Calculated properties

Calculations on Tl3SrCl5 (Cm) with r2SCAN+rVV10 yield an energy above competing phases of 54 meV/atom.

Calculations on ordered WTe1.5S0.5 (Cm) with r2SCAN+rVV10 yield a density of 8.96 g/cm³, an energy above competing phases of 44 meV/atom and a cohesive energy of 4.83 eV/atom.

With PBE0, we obtain for double perovskite La2MgZrO6 a band gap by PBE0 of 5.87 eV.

With GGA-PBE, we obtain for manganese iridium carbide (MnIr3C) (R3m) a theoretical band gap of 0.00 eV.

Calculations on otavite (cadmium carbonate) (R-3c) (at 12 GPa) with GGA-PBEsol yield a change in volume of -9.788 %.

Measurements on Pt3Sn (Pm-3m) find a = 3.993 Å (ordered Cu3Au type). With GGA-PBEsol, we obtain for Cu3Au-type Pt3Sn a lattice constant a of 4.006 Å, a density of 18.19 g/cm³ and a mean distance to the nearest neighbour of 2.832 Å.

Calculations on hexagonal InGaO3 (P63/mmc) (-1.5% uniaxial strain along [0001]) with GGA-PBEsol yield a static dielectric constant of 12.5.

With r2SCAN+rVV10, we obtain for cesium manganese phosphide (CsMnP) (P4/nmm) a holes' distance to the next band at their edge of 0.00 eV, an electrons' least distance to the next band, among the states near their edge of 0.02 eV and a holes' least distance to the next band, among the states near their edge of 0.00 eV.

With PBE+D3(BJ), we obtain for an atomically thin sheet of 1T-niobium diselenide (P-3m1) (1 layer) a cleavage energy of 0.64 J/m2.

Calculations on inverse Heusler Fe2RhGe with r²SCAN yield a net magnetic moment of 1.36 μB/atom.

With HSE06, we obtain for BaMg(CO3)2 (R-3m) a theoretical least direct gap of 6.18 eV.

With r²SCAN, we obtain for MgNiZn2 (F-43m) a formation energy of -0.11 eV/atom.

Measurements on ScN (Fm-3m) find a volume of 11.39 Å³/atom (diffraction). Calculations on rock salt scandium mononitride with r²SCAN yield a volume of 11.5 Å³/atom.

Experiment gives ScRh3B (Pm-3m) a = 4.08 Å (powder). With GGA-PBEsol, we obtain for cubic perovskite ScRh3B a lattice constant a of 4.071 Å, a density of 8.973 g/cm³ and a mean distance to the nearest neighbour of 2.204 Å.

Calculations on ordered In0.25Ga0.5Al0.25As (P-42m) with PET-OMAD-S (machine-learned potential) yield a bulk modulus of 61 GPa.

In the lab, WP (MnP-type, Pnma) shows a density of 12.3 g/cm³. With GGA-PBE, we obtain for tungsten phosphide (P-6m2) a density of 12.18 g/cm³, an energy above competing phases of -91 meV/atom, a cohesive energy of 6.35 eV/atom and a states at Fermi level of 0.39 per eV per atom.